DFT results

Crystal & Space group & Case & experiment & Functional & Remark & Result \\
\hline
PrRbSe$_2$ & R$\bar{3}$m & - & - & r2SCAN meta-GGA & - & N(E) within ~0.2 eV of E$_F$ 0.797 states/eV per atom; average v$_F$ 0.533 10⁵ m/s; DOS spin polarization near E$_F$ 100 %; largest local magnetic moment (spin contribution) 1.881 Bohr magnetons \\
WMnFeAl & F-43m & - & - & AM05 & - & N(E) within ~0.2 eV of E$_F$ 0.260 states/eV per atom; average v$_F$ 2.226 10⁵ m/s \\
BiHfTe & - & ultrathin sheet, bilayer, 180° twist, Te on top of Hf & - & r2SCAN meta-GGA & - & N(E) within ~0.2 eV of E$_F$ 0.433 states/eV per atom \\
Cu$_2$YGeAs & I4mm & - & - & r2SCAN meta-GGA & - & N(E) within ~0.2 eV of E$_F$ 0.461 states/eV per atom \\
L12 Ir$_3$V (311) & - & 4.6 Å thin film & - & r2SCAN meta-GGA & - & N(E) within ~0.2 eV of E$_F$ 1.011 states/eV per atom \\
Sc$_6$Mg$_2$N (111) & Fm$\bar{3}$m & 5.2 Å thin film & - & r2SCAN meta-GGA & - & N(E) within ~0.2 eV of E$_F$ 1.520 states/eV per atom \\
BiInScO$_2$ & I4mm & - & - & revTPSS & - & N(E) within ~0.2 eV of E$_F$ 0.209 states/eV per atom \\
Zn$_4$NiSc & P$\bar{6}$m2 & - & - & DFT-LDA & - & N(E) within ~0.2 eV of E$_F$ 0.492 states/eV per atom \\
AlPd$_3$AuNi & P$\bar{6}$m2 & - & - & DFT-LDA & doubtful & N(E) within ~0.2 eV of E$_F$ 0.496 states/eV per atom \\
BaSrCu2Ga2 & P-3m1 & on the lattice of BaSrPd2Ga2 & - & r2SCAN meta-GGA & - & N(E) within ~0.2 eV of E$_F$ 0.920 states/eV per atom; Drude ħω_p (rms average over x, y and z) 4.675 eV; intraband plasma frequency ω$_p$ (E ∥ ab) 5.209 eV; (ρλ)_avg over directions 13.09 10⁻¹⁶ Ω m²; (ρλ)_ab 11.24 10⁻¹⁶ Ω m²; ρλ product along [001] 19.54 10⁻¹⁶ Ω m² \\
Pd$_5$PtAs & P4/mmm & -1.5% equibiaxial strain in (001) & - & r2SCAN+rVV10 & - & N(E) within ~0.2 eV of E$_F$ 0.599 states/eV per atom \\
ZrTiC2 & P-3m1 & - & - & r2SCAN meta-GGA & - & N(E) within ~0.2 eV of E$_F$ 0.148 states/eV per atom \\
Al$_5$Cu$_2$NiIr$_2$ & Cm & - & - & DFT (PBEsol) & - & N(E) within ~0.2 eV of E$_F$ 0.399 states/eV per atom \\
Y2PdGe & P21/m & - & - & MGGAC & - & N(E) within ~0.2 eV of E$_F$ 0.190 states/eV per atom \\
MnRuAuAl & F-43m & - & - & r2SCAN+SOC & - & N(E) within ~0.2 eV of E$_F$ 0.401 states/eV per atom; largest local magnetic moment (spin contribution) 3.894 Bohr magnetons; largest single-atom μ$_{orb}$ (magnitude) 0.034 Bohr magnetons \\
AlLuY2O & P4/mmm, no. 123 & - & - & vdW-DF2 & - & N(E) within ~0.2 eV of E$_F$ 0.672 states/eV per atom \\
In$_4$NiPt$_2$ (10$\bar{1}$1) & R$\bar{3}$m & 10.9 Å thin film & - & DFT-LDA & - & N(E) within ~0.2 eV of E$_F$ 0.518 states/eV per atom \\
Ga$_3$Ni$_2$CoZr$_3$ & P$\bar{6}$2m & - & - & DFT-LDA & - & N(E) within ~0.2 eV of E$_F$ 0.695 states/eV per atom \\
Co$_2$MnMg & P4/mmm & -2.25% biaxial (001) strain at constant perpendicular cell length & - & DFT-LDA & - & N(E) within ~0.2 eV of E$_F$ 0.847 states/eV per atom; average v$_F$ 1.901 10⁵ m/s; DOS spin polarization near E$_F$ 61.98 %; largest local magnetic moment (spin contribution) 1.843 Bohr magnetons \\
InPd$_2$Zr & P4/mmm & - & - & DFT (PBEsol) & - & N(E) within ~0.2 eV of E$_F$ 0.602 states/eV per atom; average v$_F$ 3.690 10⁵ m/s; Hill-averaged shear modulus G$_H$ 33.51 GPa; Young's modulus E in the Hill approximation 92.42 GPa; elastic stiffness constant C$_{11}$ 159.5 GPa; elastic stiffness constant C$_{12}$ 129.5 GPa \\
Nb2PtGa3 & P63/mmc & (10-10) surface, 4.5 Å film & - & DFT (PBEsol) & - & N(E) within ~0.2 eV of E$_F$ 0.852 states/eV per atom \\
MgCuSb & P63/mmc & - & - & WC & - & N(E) within ~0.2 eV of E$_F$ 0.157 states/eV per atom \\
YO$_2$ & I4$_1$/amd & - & - & r2SCAN meta-GGA & - & N(E) within ~0.2 eV of E$_F$ 2.103 states/eV per atom; relative total energy (C2/m phase taken as zero) 601.6 meV per atom \\
NaCl-type GaTe & - & - & - & SCAN & - & N(E) within ~0.2 eV of E$_F$ 0.368 states/eV per atom; average v$_F$ 12.37 10⁵ m/s \\
RuWMo$_4$ & P4/mmm & - & - & optB88-vdW & - & N(E) within ~0.2 eV of E$_F$ 1.030 states/eV per atom \\
ZnZrIrNi & F-43m & - & - & HSE06 hybrid DFT & - & N(E) within ~0.2 eV of E$_F$ 0.520 states/eV per atom; average v$_F$ 5.367 10⁵ m/s; elastic stiffness constant C$_{11}$ 140.5 GPa; elastic stiffness constant C$_{12}$ 202.7 GPa; elastic stiffness constant C$_{44}$ 75.24 GPa \\
delafossite PdCoO2 & R-3m & at 10 GPa & - & HISS & - & N(E) within ~0.2 eV of E$_F$ 0.064 states/eV per atom \\
Ge$_3$SeS$_5$ & P3m1 & in the Pt$_3$SeS$_5$ lattice & - & SG4 & - & N(E) within ~0.2 eV of E$_F$ 0.136 states/eV per atom \\
MoRu3 & P63/mmc & - & - & HSEsol+SOC & - & N(E) within ~0.2 eV of E$_F$ 0.728 states/eV per atom \\
Cu$_4$Ti$_3$ & I4/mmm & [110] axis strained uniaxially by +0.75% & unstrained Cu4Ti3 (I4/mmm): ordered moment = 0.17 μB (single crystal, for Ti, 5 K, single-crystal neutron diffraction) & SOGGA & - & N(E) within ~0.2 eV of E$_F$ 0.545 states/eV per atom; DOS spin polarization near E$_F$ 3.75 %; largest local magnetic moment (spin contribution) 0.239 Bohr magnetons \\
L12 TiPt$_3$ & - & - & - & LAK & doubtful & N(E) within ~0.2 eV of E$_F$ 0.373 states/eV per atom \\
Ga$_2$Ir$_3$Sr & P6/mmm & shear strain of +3.38% between the [1$\bar{1}$00] and [11$\bar{2}$0] directions & - & SG4 & doubtful & N(E) within ~0.2 eV of E$_F$ 0.538 states/eV per atom \\